Computed values

Calculations on Hf2GaC (P63/mmc) with PBEsol + SOC yield a phonon energy below which half of the resistivity at 77 K lies of 11 meV.

Calculations on monoclinic Ga3SiCPN2 (No. 6) with r2SCAN meta-GGA yield a volume of 12.9 Å³ per atom.

With r²SCAN shifted to the HSE06 gap, we obtain for monoclinic Ba2ZnSi2O7 (No. 15) a refractive index at long wavelengths of 1.70, an electronic permittivity of 2.90, a refractive index at 589 nm of 1.72, a birefringence at long wavelengths of 0.017, a birefringence at 589 nm of 0.017 and a Abbe number of 61.

With r²SCAN+U, we obtain for monoclinic Y2MgNiO6 (No. 14) a field gradient Vzz (Y) of -6.96 ×10²¹ V/m², a field gradient's asymmetry (Y) of 0.13, a field gradient Vzz (Mg) of -0.45 ×10²¹ V/m², a field gradient's asymmetry (Mg) of 0.64, a quadrupole coupling size (Mg) of 2.19 MHz and a highest NQR line (Mg) of 0.614 MHz.

Calculations on hexagonal Rb3Nb2Br9 (No. 194) with r²SCAN+rVV10 yield a magnetic moment of 0.00 μB per atom.

Calculations on rhombohedral ZrSe2 (No. 166) with evGW0@PBEsol yield a calculated smallest direct gap of 2.149 eV. When ZrSe2 (P-3m1) is measured, the smallest direct gap is 1.61 eV.

Calculations on rhombohedral BiAlF6 (No. 148) (pressurized to 16 GPa) with HSE06+BSE yield a binding energy of the lowest direct exciton of 1.040 eV, an energy of the lowest bright exciton of 5.814 eV and a refractive index at 589 nm with excitons of 1.770.

Calculations on famatinite Cu3SbS4 (I-42m) with r2SCAN meta-GGA yield a magnetic moment of 0.00 μB per atom.

With r²SCAN+U, we obtain for monoclinic AgMo(SO4)2 (No. 12) a volume of 13.4 Å³ per atom.

Calculations on a Sb-for-Ge substitution (Sb_{Ge}) in monoclinic Cd2Ge2As3P (No. 5) with r²SCAN+rVV10 with HSE06 band edges yield a transition level above valence band (+1/0) of 0.81 eV and a transition level below conduction band (+1/0) of 0.00 eV.

Calculations on Ge on the Sb site (Ge_{Sb}) in rhombohedral GeSb2Te4 (No. 160) (3a (0, 0, 0.24), allowed μi giving the lowest defect ΔHf) with r²SCAN+rVV10 with HSE06 band edges (remark: Its formation energy is below zero at every Fermi level, so either the crystal takes up this defect in bulk, or a competing phase that would limit it isn't listed) yield a formation energy with Fermi level in mid gap of -0.47 eV.

With r2SCAN meta-GGA, we obtain for orthorhombic LaOS (No. 64) (at T = 600 K) a lattice thermal conductivity within one 100 nm grain (a) of 1.3 W/(m K), a lattice thermal conductivity within one 100 nm grain (b) of 2.9 W/(m K) and a lattice thermal conductivity within one 100 nm grain (c) of 2.8 W/(m K).

With r²SCAN + SOC, we obtain for free carriers (electrons) in tetragonal Ba3SiS5 (No. 140) a highest power factor over relaxation time (300 K) of 8.1 ×10¹⁰ W/(m K² s), a highest power factor over relaxation time (600 K) of 21 ×10¹⁰ W/(m K² s) and a highest power factor over relaxation time (900 K) of 32 ×10¹⁰ W/(m K² s).

With r²SCAN with HSE06 band edges, we obtain for Be on the Si site (Be_{Si}) in chalcopyrite-type BeSiP2 (under the most favorable growth conditions for the defect) (remark: further charges may be stable) a formation energy with Fermi level in mid gap of 1.15 eV.

With r²SCAN+U, we obtain for Mn3V2Si3O12 (P-1) a magnetisation of 1.07 T.

Calculations on monoclinic La2NiGa2 (No. 12) with r2SCAN meta-GGA yield a states at the Fermi level per eV per atom of its element (La 5d) of 0.81, a states at the Fermi level per eV per atom of its element (La 4f) of 0.097, a states at the Fermi level per eV per atom of its element (Ni 3d) of 0.48, a states at the Fermi level per eV per atom of its element (Ga 4s) of 0.037 and a states at the Fermi level per eV per atom of its element (Ga 4p) of 0.60.